DFT results

Ba2CuAuO4 (P4/mmm, no. 123), (100)-plane biaxial strain: -1% by PBEsol+DMFT => electronic heat capacity coefficient γ 21.672 mJ/(mol K²)
TaNi2Te3 (P2_1/m, no. 11) by PBEsol+DMFT => electronic heat capacity coefficient γ 7.098 mJ/(mol K²)
Ti3VCo4 (P4/mmm, no. 123) by PBEsol+DMFT => electronic heat capacity coefficient γ 60.208 mJ/(mol K²)
PtNiAl2 (Fm-3m) by PBEsol+DMFT => electronic heat capacity coefficient γ 3.824 mJ/(mol K²)
HfV3S3Se5 (P3m1, no. 156), in the HfSn3S3Se5 lattice by PBEsol+DMFT => electronic heat capacity coefficient γ 217.9 mJ/(mol K²)
WMoGe4 (Cmmm, no. 65) by PBEsol+DMFT => electronic heat capacity coefficient γ 3.126 mJ/(mol K²)
Ni3P2 (P-4m2, no. 115) by PBEsol+DMFT => electronic heat capacity coefficient γ 9.435 mJ/(mol K²)
1T-Nb2CS2 by PBEsol+DMFT => electronic heat capacity coefficient γ 3.305 mJ/(mol K²)
Fe4Al3 (I4/mmm, no. 139), [001] axis strained uniaxially by +1.5% by PBEsol+DMFT => electronic heat capacity coefficient γ 188.93 mJ/(mol K²)
NiVO4 (C2/m), (001) surface, 18.0 Å film by PBEsol+DMFT => electronic heat capacity coefficient γ 13.470 mJ/(mol K²)
Fe2CoB2 (Immm, no. 71), under 15 GPa pressure by PBEsol+DMFT => electronic heat capacity coefficient γ 34.050 mJ/(mol K²)
BaRu2AsP (I4mm, no. 107) by PBEsol+DMFT => electronic heat capacity coefficient γ 4.615 mJ/(mol K²)
CaTi2Ir3 (P4/mmm, no. 123) by PBEsol+DMFT => electronic heat capacity coefficient γ 6.786 mJ/(mol K²)
ScNb2B6 (P6/mmm, no. 191) by PBEsol+DMFT => electronic heat capacity coefficient γ 4.932 mJ/(mol K²)
RuPtGeSi (Pmc21) by PBEsol+DMFT => electronic heat capacity coefficient γ 0.264 mJ/(mol K²)
austenite (elemental iron) (Fe), [110] axis strained uniaxially by -1% by PBEsol+DMFT => electronic heat capacity coefficient γ 23.64 mJ/(mol K²) [experiment: unstrained Fe (α, Im-3m): Sommerfeld coefficient 5.02 mJ/(mol K²) (low temperature)]
Hf5Co4Ge (P4/mmm, no. 123) by PBEsol+DMFT => electronic heat capacity coefficient γ 37.68 mJ/(mol K²)
B19 VPt (Pmma, no. 51) by PBEsol+DMFT => electronic heat capacity coefficient γ 6.556 mJ/(mol K²)
Co4Ag3 (I4/mmm, no. 139) by PBEsol+DMFT => electronic heat capacity coefficient γ 198.45 mJ/(mol K²)
SrNi2P2 (I4/mmm, no. 139) by PBEsol+DMFT => electronic heat capacity coefficient γ 8.050 mJ/(mol K²)
CaNi2As2 (P-3m1, no. 164) by PBEsol+DMFT => electronic heat capacity coefficient γ 8.790 mJ/(mol K²) [experiment: CaNi2As2 (I4/mmm): Sommerfeld coefficient 9.3 mJ/(mol K²) (from 2 to 10 K, from the heat capacity, on a single crystal)]
MgCoAu2B (P4/mmm), on the lattice of MgCoCu2B by PBEsol+DMFT => electronic heat capacity coefficient γ 11.595 mJ/(mol K²)
NiAu4Ag (P4/mmm, no. 123) by PBEsol+DMFT => electronic heat capacity coefficient γ 9.660 mJ/(mol K²)
SrFeSn3 (I4mm, no. 107) by PBEsol+DMFT => electronic heat capacity coefficient γ 29.810 mJ/(mol K²)
CoWP2(11-20) surface (P6_3/mmc, no. 194), film 8.2 angstroms in thickness by PBEsol+DMFT => electronic heat capacity coefficient γ 7.924 mJ/(mol K²)
NiHfAs2, (100)-cut slab, thickness t ≈ 10 Å (ordered-cell indices), P substitution at the outermost As sites by PBEsol+DMFT => electronic heat capacity coefficient γ 6.244 mJ/(mol K²)
V3Mn5Co3Zn (P3m1), on the lattice of Nb3Mn5Co3Zn by PBEsol+DMFT => electronic heat capacity coefficient γ 66.95 mJ/(mol K²)
BaPdAs (P-6m2), (11-20) surface, 8.6 Å film by PBEsol+DMFT => electronic heat capacity coefficient γ 4.407 mJ/(mol K²)
CoCu3In2 (Cm, no. 8) by PBEsol+DMFT => electronic heat capacity coefficient γ 21.198 mJ/(mol K²)
NiAlP (F-43m, no. 216) by PBEsol+DMFT => electronic heat capacity coefficient γ 1.314 mJ/(mol K²)
CrRhPtPd (P4mm, no. 99) by PBEsol+DMFT => electronic heat capacity coefficient γ 17.880 mJ/(mol K²)
CrCo2(001) surface (Cmcm, no. 63), film 9.8 angstroms in thickness by PBEsol+DMFT => electronic heat capacity coefficient γ 27.459 mJ/(mol K²)